We ran HSE06+SOC on electrons in InGa3O6 (P-1) and found that its thermopower at 600 K for a doping level of 1e+18 cm⁻³ is -411 μV/K, its thermopower at 600 K for a doping level of 1e+19 cm⁻³ is -220 μV/K and its thermopower at 600 K for a doping level of 1e+20 cm⁻³ is -74 μV/K.
We ran r2SCAN and r2SCAN+rVV10 on BaAg2ZrS4 (I222) and found that its maximum Pockels coefficient r_max is 6.58 pm/V, its largest product of the cubed refractive index and the Pockels coefficient is 109 pm/V and its largest electro-optic n³r normalised to the permittivity along the field is 8.34 pm/V.
We ran r2SCAN+rVV10 on BiNO4 (Aem2) and found that its C44 is 15.2 GPa, its C55 is 25.0 GPa and its C66 is 25.7 GPa.
When CuMg2Cl6 (C2/m) is calculated with r2SCAN+rVV10, the electron m* (∥ b) is 2.3 mₑ and the electron effective mass along [100] is 2.5 mₑ.
When NpO6PuSr2 (P21/c) is calculated with r2SCAN+U, the theoretical band-gap energy is 1.23 eV.
We ran r2SCAN+U and PBEsol+U on tetragonal Ca3Mn2O7 and found that its high-frequency dielectric constant is 7.00, its ionic contribution to the dielectric constant is 26.4, its refractive index n is 2.65, its birefringence δ is 0.174, its normal-incidence reflectivity from ε∞ is 0.204 and its electronic polarisability is 21.1 Å³ per formula unit.
When Cu3MnO4 (Cmmm) is calculated with PBEsol, the mean atomic volume is 9.8 Å³ per atom.
We ran a dielectric-dependent hybrid+SOC on the LaInO3–SrZrO3 heterointerface (substrate: PrScO3(001)) (remark: this method failed a lab check: barrier for electrons) and found that its conduction band offset (SrZrO3 relative to LaInO3) is 0.267 eV.
We ran r2SCAN on kiddcreekite (Cu6S8SnW) (remark: signs depend on the cell's orientation) and found that its electronic EO coefficient r41^el is -0.99 pm/V.
We ran r2SCAN+rVV10 on Sr4N2Br (R-3m) and found that its plasma frequency ωp is 1.75 eV, its r.m.s. Fermi speed is 4.95 ×10⁵ m/s, its figure of merit ρ0λ is 79.4 ×10⁻¹⁶ Ω m², its ωp,min is 0.08 eV, its ωp,max is 2.14 eV and its figure of merit ρλ along the optimal transport axis is 53.0 ×10⁻¹⁶ Ω m².
We ran HSE06 on MoO5Si (C2/c) and found that its net magnetic moment μ is 0.00 Bohr magnetons per atom.
When S3Ti (P21/m) is measured, the band gap is 1.0 eV. When S3Ti (P21/m) is calculated with r2SCAN+D4, the theoretical direct gap Eg^dir is 0.51 eV.
We ran r2SCAN on AuLa2Pd3Sb4 (P-4m2) and found that its real part of the dielectric constant at a wavelength of 633 nm is 2.0 and its optical dielectric constant (imaginary part, 633 nm) is 20.
When C18H22MgO14 (P-1) is calculated with r2SCAN+rVV10, the EFG tensor eigenvalue Vzz for Mg is -0.78 ×10²¹ V/m², the electric field gradient asymmetry η at the magnesium nucleus is 0.65, the Mg NQCC (absolute value) is 3.76 MHz and the highest ν_NQR(Mg) is 1.05 MHz.
When InSbTe3 (Pnma) is calculated with r2SCAN+rVV10 shifted to the HSE06 gap, the n∞ is 3.77, the high-frequency dielectric constant is 14.2, the real part of the complex refractive index at 589 nm is 4.91, the birefringence in the long-wavelength limit is 0.317, the Δn(589 nm) is 1.195 and the direct-transition absorption onset at α = 1 × 10⁴ cm⁻¹ is 1.21 eV.
We ran r2SCAN+SOC on electrons in YBiO3 (R3c) and found that its thermopower at 900 K for a doping level of 1e+18 cm⁻³ is -718 μV/K, its thermopower at 900 K for a doping level of 1e+19 cm⁻³ is -520 μV/K, its thermopower at 900 K for a doping level of 1e+20 cm⁻³ is -324 μV/K and its thermopower at 900 K for a doping level of 1e+21 cm⁻³ is -140 μV/K.
We ran vdW-DF3-opt2 on Pd2TeSeS2 (P21) (4 + 4 superlattice) and found that its theoretical band-gap energy is 0.00 eV.
As measured, MgMoN2 (P63/mmc) has a volume of 9.68 Å³/atom (298 K, diffraction). When rocksaline MgMoN2 is calculated with LDA, the mean atomic volume is 9.3 Å³ per atom.
We ran PBEsol on Au2Y (I4/mmm) (keeping the HfAu2 lattice) and found that its density of electronic states g(E) within roughly 0.2 eV on either side of the Fermi level is 0.327 states/eV per atom, its Fermi-surface average of vF is 7.002 10⁵ m/s, its Hill shear modulus is 61.87 GPa, its E_Hill is 168.6 GPa, its elastic modulus C11 is 233.3 GPa and its elastic modulus C12 is 200.0 GPa.
We ran r2SCAN on Ga4Ru2Sc3 (C2/m) and found that its ρλ along the worst axis is 46.2 ×10⁻¹⁶ Ω m².
We ran r2SCAN+rVV10 on Ba2CrSe6Ti (P-3m1) and found that its largest magnetic moment from the spin density integrated over an atomic sphere is 2.72 μ_B.
Experimentally, Al2O3 (sapphire, R-3c) has a band gap of 9.0 eV (300 K). We ran HSE06 on Al2O3 (Pbca) and found that its theoretical band-gap energy is 7.67 eV.
We ran PBEsol on ordered Mg0.4Zn0.6S0.4Te0.6 (R3m) and found that its enthalpy of formation is -0.69 eV per atom.
We ran r2SCAN on B3BaF2N3 (P-3) and found that its net magnetic moment μ is 0.00 Bohr magnetons per atom.
We ran r2SCAN+rVV10 on Ba2AsBr (R-3m) and found that its density-of-states mass of conduction electrons is 1.1 mₑ, its effective conduction band density of states (300 K) is 2.9e+19 per cm³, its energy separation to the next conduction band is 2.02 eV, its hole effective mass is 3.1 mₑ, its density of states effective mass of holes is 9.6 mₑ and its NV (300 K) is 7.4e+20 per cm³.
When free carriers (electrons) in β-AgBiSe2 is calculated with r2SCAN+SOC (remark: The undoped crystal's own electrons and holes change the coefficient by 10 μV/K or more up to 10¹⁸ per cm³ at 300 K, up to 10¹⁹ at 600 K and up to 10²⁰ at 900 K, and the second set's often at heavier doping and lower temperature too. Those values, of which some even have their sign reversed, hang on the gap, and on giving electrons and holes the same relaxation time. r2SCAN usually makes a gap too narrow. HSE06 gives these bands a gap of 0.38 eV), the maximum power factor divided by relaxation time at room temperature is 6.0 ×10¹⁰ W/(m K² s), the maximum power factor divided by relaxation time at 600 K is 28 ×10¹⁰ W/(m K² s) and the maximum power factor divided by relaxation time at 900 K is 61 ×10¹⁰ W/(m K² s).
We ran r2SCAN with HSE06 band edges on interstitial N in Zn2GaPN4 (I-4) (in equilibrium with the phases into which the crystal would decompose) and found that its charge-state +1 formation energy (EF at the VB maximum) is 3.82 eV, its charge-state 0 formation energy (EF at the VB maximum) is 5.73 eV and its charge-state -1 formation energy (EF at the VB maximum) is 8.48 eV.
When LaAgAl (Imm2) is calculated with r2SCAN, the C44 is 24.3 GPa, the C55 is 41.1 GPa and the C66 is 18.4 GPa.
We ran r2SCAN on NiSiTa (Pnma) and found that its mean Bader atomic volume of tantalum is 13.8 Å^3, its mean Bader atomic volume of nickel is 12.3 Å^3 and its mean Bader atomic volume of silicon is 13.7 Å^3.
We ran r2SCAN+rVV10 on a (0 0 1) slab of Ag3S2Se2Sn (C2) (Ag termination above Se and, on the other side, Se termination above Ag) and found that its average surface energy of the two slab faces is 0.44 J m⁻² and its mean tensile surface stress τ (in-plane average) is 0.2 N/m.
When GeRbTe3V (P21/m) is calculated with r2SCAN+rVV10, the enthalpy of formation is -0.61 eV per atom.
Measurements on Y2O3 (cubic, Ia-3) find a band gap of 5.6 eV and a density of 5.03 g/cm³ (X-ray density). We ran HSE06 on Y2O3 (R-3) and found that its theoretical direct gap Eg^dir is 5.74 eV and its density is 5.03 g/cc.